Computed values

Q: What does r²SCAN give for Br on the Cl site (next to 3 K, 1 Rb and 2 Tl) in TlK$_{2}$RbCl$_{4}$ (P2/m, no. 10) (1 out of 16)?
A: The energy of substitution is 0.31 eV.

Task: estimate the r2SCAN+rVV10 result for GeAsTe (Pnna) (at 600 K).
Answer: κ$_{L}$,a 1.6 W/mK, b-direction phonon thermal conductivity k$_{ph}$ 1.5 W/mK and lattice thermal conductivity along [001] 0.30 W/mK

Q: What does r2SCAN+DMFT at 600 K with a fixed double counting, paramagnetic give for TaFe3 (R-3m) (double counting: fixed, kelvin: 600)?
A: The E$_{g}$ (DMFT, paramagnetic) is 0.0 eV, the largest long-time local moment (z component, paramagnetic DMFT) is 2.28 μ_B and the largest equal-time local moment along one axis in DMFT is 2.61 μ_B.

Q: What does r²SCAN give for Co2TaGa (Fm-3m)?
A: The reflectivity at 450 nm is 53 %, the reflectivity at 550 nm is 56 %, the reflectivity at 633 nm is 46 % and the reflectivity at 650 nm is 46 %.

Q: What does r²SCAN give for Cu$_{2}$BaO$_{4}$ (I4$_{1}$/a, no. 88)?
A: The minimum Cu–O interatomic distance is 1.83 Å and the minimum Ba–O interatomic distance is 2.69 Å.

Task: estimate the r2SCAN+rVV10 result for SnSi$_{3}$O$_{6}$ (R3, no. 146) (lattice parameters set to SnGe$_{3}$O$_{6}$ values) (remark: doubtful: two programs disagree under rev-vdW-DF2).
Answer: directional harmonic mean hole mass ⟨1/m$_{h}$*⟩⁻¹ 0.618 m_e

Task: estimate the GGA-PBEsol result for AuCo$_{3}$Ca$_{2}$ (R$\bar{3}$m, no. 166) (biaxially strained by -1% in the (10$\bar{1}$0) plane).
Answer: electronic density of states near the Fermi level (within about 0.2 eV) 0.834 states/eV per atom, spin polarization near E$_{F}$ -53.91 %, maximum local spin moment 1.386 μ_B, E$_{strain}$ 1.736 meV/atom and mean biaxial stress (tension positive) -1.724 GPa

Task: estimate the r2SCAN+U result for CuLaO$_{3}$ (Fd$\bar{3}$m, no. 227).
Answer: density 6.32 g/cm³, energy relative to competing phases 672 meV/atom and electronic DOS g(E$_{F}$) 0.25 per eV per atom

When Ru3Ba4O10 (Cmce) is measured, the bulk modulus is 113.3 GPa (X-ray diffraction to 5.4 GPa).
Task: estimate the PBE0 result for Ru$_{3}$Ba$_{4}$O$_{10}$ (Cmce, no. 64).
Answer: bulk modulus B 108 GPa

Q: What does r²SCAN give for orthorhombic YbLaO$_{3}$ (Pnma, no. 62)?
A: The bulk modulus B is 151 GPa.

Task: estimate the r²SCAN result for Be$_{3}$K$_{4}$O$_{5}$ (C2/c, no. 15).
Answer: minimum Be–O interatomic distance 1.52 Å and minimum K–O interatomic distance 2.57 Å

Q: What does r2SCAN+rVV10 give for Fm-3m Pt(100) on P6/mmm NbAu2(10-10), fit 3?
A: The work of interfacial separation is 6.02 J/m2, the minimum distance across the interface d$_{min}$ is 2.59 Å and the contact potential difference Φ(Pt) − Φ(NbAu$_{2}$) is 1.79 eV.

Task: estimate the r²SCAN result for Ti$_{5}$ON$_{4}$ (Immm, no. 71).
Answer: rigidity modulus 173 GPa and E-modulus 430 GPa

Experiment gives Pb2RbCl5 (P21/c) a band gap of 4.83 eV (monoclinic).
Q: What does PBE0 give for Pb$_{2}$RbCl$_{5}$ (P2$_{1}$/c, no. 14)?
A: The computed bandgap energy is 5.34 eV.

When VBiCaO5 (Pbca) is measured, the volume is 14.78 Å³/atom (diffraction).
Q: What does r2SCAN+U give for VBiCaO$_{5}$ (Pbca, no. 61)?
A: The V/N is 14.8 A^3/atom.

Q: What does r2SCAN+U and HSE06 give for Mo$_{2}$Sm$_{2}$O$_{7}$ (I4$_{1}$/a, no. 88)?
A: The highest polar LO phonon frequency is 666 1/cm.